Measured properties

compound	cell volume (measured)
CuC32N8Cl16 (C2/m, Z = 2, 295 K, diffraction)	1708 Å³, or 14.98 Å³ per atom
CdS (cubic, F-43m, Z = 4)	199.1 Å³, or 24.88 Å³ per atom
CeNi12B6 (Cmc21, 76 atoms per cell, diffraction)	786.3 Å³, or 10.35 Å³ per atom
C8H6Cl4CuN4 (P21/c, 46 atoms per cell, 123 K, diffraction)	584.3 Å³, or 12.70 Å³ per atom
AuSn (δ, P63/mmc, 4 atoms per cell)	89.29 Å³, or 22.32 Å³ per atom
PuNi5 (CaZn5 type, P6/mmm, Z = 1, Ni-rich)	81.49 Å³, or 13.58 Å³ per atom
Th (fcc, Fm-3m, 4 atoms per cell)	130.9 Å³, or 32.72 Å³ per atom
UOs2 (MgCu2 type, Fd-3m, 24 atoms per cell)	423.9 Å³, or 17.66 Å³ per atom